Calculated properties

Crystal	Space group	Case	lab value	Functional	Remark	Result
potassium sodium tin sulfide (KNaSnS₃)	Cmcm, #63	-	-	r²SCAN+rVV10	-	energy above hull 69 meV/atom; cohesive energy 3.47 eV/atom; density 2.87 g/cm³; formation energy with spin-orbit coupling -1.007 eV/atom
α-tin selenide	Pnma, #62	Seᵢ center, in the growth that favours it most	-	r²SCAN+rVV10 with HSE06 band edges	further charges may be stable	formation energy with Fermi level at valence band top (charge +2) 2.17 eV; formation energy with Fermi level at valence band top (charge 0) 2.13 eV; formation energy with Fermi level at valence band top (charge -1) 3.13 eV; formation energy with Fermi level at valence band top (charge -2) 3.80 eV
Ca1 Ga1 O6 Sb1 Sr1	I-4, #82	-	-	r2SCAN	-	volume 11.8 Å³ per atom
La-Zn compound La₃Zn₂	I4/mmm, #139	-	-	r2SCAN	-	calculated band gap 0.00 eV
SmCuPb	P63mc	-	-	r²SCAN + SOC	The undoped crystal's own electrons and holes change the coefficient by 10 μV/K or more up to 10²⁰ per cm³ at 300 K, up to 10²⁰ at 600 K and up to 10²¹ at 900 K, and the second set's often at heavier doping and lower temperature too. Those values, of which some even have their sign reversed, hang on the overlap, and on giving electrons and holes the same relaxation time. r2SCAN can close a real gap. In the DFT code and without spin-orbit coupling, HSE06 gives these bands no gap	undoped Seebeck coefficient with scattering by density of states (300 K) 23 μV/K; undoped Seebeck coefficient with scattering by density of states (600 K) 49 μV/K; undoped Seebeck coefficient with scattering by density of states (900 K) 44 μV/K
Ca-Pd-Pt-Al compound Ca₂PdPt₃Al₄	P-4m2, #115	-	-	r2SCAN	-	absorption of a small sphere in water (400 to 700 nm) 29 μm²/μm³; absorption of a small sphere in water (700 to 1350 nm) 3.9 μm²/μm³
fcc Ar	Fm-3m	at 3 GPa	Ar (Fm-3m) at ambient pressure: band gap = 14.15 eV	DSH	-	calculated smallest direct gap 14.31 eV
Ca-Pd-Sn-Bi compound Ca₂Pd₄Sn₃Bi	P-4m2, #115	-	-	r2SCAN	-	electrons per atom (filled shells, Bi 6s) 1.8; band centre from the Fermi level (filled shells, Bi 6s) -11.24 eV; electrons per atom (filled shells, Bi 6p) 3.4; band centre from the Fermi level (filled shells, Bi 6p) -3.37 eV
rubidium iron neptunium nitride (RbFeNpN₃)	P-1, #2	-	-	r²SCAN shifted to the HSE06 gap	-	refractive index at 589 nm (at 23° from a) 1.77; refractive index at 589 nm (at 35° from b) 2.17; refractive index at 589 nm (at 53° from c) 4.74
scandium cobalt gallium silicide (Sc₃CoGa₃Si₂)	P-62m, #189	-	-	r2SCAN	-	mean Bader basin volume (Sc) 11.2 Å³; mean Bader basin volume (Co) 16.0 Å³; mean Bader basin volume (Ga) 16.6 Å³; mean Bader basin volume (Si) 23.1 Å³
Ti3Mn2Cu	P4/mmm	(100) surface, ending in 3 Ti over Mn2Cu	-	r2SCAN	-	work function 3.56 eV
C4 Cl2 K2 N4 Pt1	P2₁/c, #14	-	-	HSE06	-	calculated band gap 3.97 eV
WCu3As4	P-3m1	no spin	-	r²SCAN+rVV10	-	density 8.59 g/cm³; cohesive energy 3.95 eV/atom; states at Fermi level 0.487 per eV per atom
CuAgGa	P4/nmm	-	-	r2SCAN	-	unscreened plasma energy of free electrons 8.04 eV; least unscreened plasma energy over polarisations 7.46 eV; lowest plasmon 12.09 eV; plasmonic quality −ε1/ε2 at 633 nm 0.70; sunlight absorbed by an opaque piece 24 %; daylight through a 10 nm film 24 %
pyrochlore terbium stannate	-	-	-	r2SCAN	-	mean on site force constant (Tb) 187 N/m; mean on site force constant (Sn) 453 N/m; mean on site force constant (O) 210 N/m
manganese scandium oxide (MnSc₆O₁₂)	R-3, #148	-	-	r²SCAN+U	-	quadrupole coupling size (Sc) 9.10 MHz; highest NQR line (Sc) 1.92 MHz
Fr2KMn2F7	I4/mmm	-	-	r²SCAN+U	-	net moment 0.00 μB per atom
rubidium rhodium fluoride (Rb₂RhF₅)	P4/mmm, #123	-	-	r2SCAN	-	field gradient Vzz (Rb) 3.00 ×10²¹ V/m²; field gradient's asymmetry (Rb) 0.66; quadrupole coupling size (Rb) 9.67 MHz; highest NQR line (Rb) 5.17 MHz; field gradient Vzz (Rh) 12.9 ×10²¹ V/m²; field gradient's asymmetry (Rh) 0.00
LiInSi₂O₆ pyroxene	-	-	-	r2SCAN	-	vibrational free energy (50 K) 89 meV/atom; vibrational free energy (100 K) 88 meV/atom; vibrational free energy (200 K) 81 meV/atom; vibrational free energy (298 K) 69 meV/atom; vibrational free energy (600 K) -2 meV/atom; vibrational free energy (1000 K) -147 meV/atom
Cr1 F2 H2	C2/m, #12	-	-	r²SCAN+U+rVV10	-	net moment 0.00 μB per atom
lutetium scandium aluminum oxide (Lu₂ScAlO₆)	C2/m, #12	-1.5% uniaxial strain along [010]	-	DD-r²SCANH	-	calculated smallest direct gap 6.589 eV
ruthenium platinum oxide (RuPtO₄)	Cmmm, #65	at 4 GPa	-	r2SCAN	doubtful	lowest optical phonon at the zone centre (negative if imaginary) 106.0 cm⁻¹
potassium lanthanum neptunium telluride (K₄La₃NpTe₈)	R-3m, #166	-	-	r²SCAN+rVV10	-	calculated band gap 1.22 eV
Ag-Zn compound AgZn	I4₁/amd, #141	-	-	r2SCAN	-	permittivity at 633 nm (ε1) -21; permittivity at 633 nm (ε2) 14
zirconium iron germanide (Zr₄Fe₄Ge₇)	I4/mmm, #139	(100) surface	-	r2SCAN	-	surface energy 1.62 J/m²
cesium yttrium neptunium telluride (Cs₄Y₃NpTe₈)	R-3m, #166	-	-	r²SCAN+rVV10	-	effective density of valence states at 300 K 1.2e+19 per cm³; distance to the next valence band of its spin 0.16 eV; distance to the valence top of the other spin 0.64 eV
B4 Be1 Si1 Zr3	P-6, #174	-	-	r2SCAN	-	volume 11.6 Å³ per atom
Ag3Au3In	P63/m	-	-	r2SCAN	-	energy of formation -0.08 eV per atom
CsNpS3	Pm-3m	-	-	HSE06	-	calculated gap of one spin 3.42 eV
Cl1 O3 Se1 Sm1	Pnma, #62	S_Cl center	-	r²SCAN with HSE06 band edges	-	unpaired electrons (charge +3) 0.00; unpaired electrons (charge +2) 1; unpaired electrons (charge +1) 0.00; unpaired electrons (charge 0) 1; unpaired electrons (charge -1) 0.00
trigonal CaI₂(0001)/orthorhombic MgB₇(001) interface	-	-	-	r²SCAN+rVV10 with HSE06 band edges	-	valence offset (film less substrate) -2.07 eV; conduction offset (film less substrate) 0.05 eV
yttrium tin telluride (Y₃SnTe₂)	C2/c, #15	(10-1) surface	-	r²SCAN+rVV10	-	work function 3.40 eV